First-principles data

lithium oxide Li2O (Fm-3m), uniaxially strained by +4.5% along [111] by DFT-PBEsol => volume 8.2 Å³ per atom [observed: unstrained Li2O (Fm-3m): volume 8.26 Å³/atom (diffraction)]
Ca2NiO6Sb (P-1) by r²SCAN+U and HSE06 => highest polar longitudinal frequency 742 cm-1
strontium nickel titanium sulfide SrNiTiS3 (P21/m) by DFT (r2SCAN) => bulk modulus 72 GPa
titanium hafnium antimonide TiHfSb (I4/mmm), in the unit cell of TiTaSb by hybrid DFT (HSE06) => lowest optical phonon at the zone centre (negative if imaginary) 87.63 cm⁻¹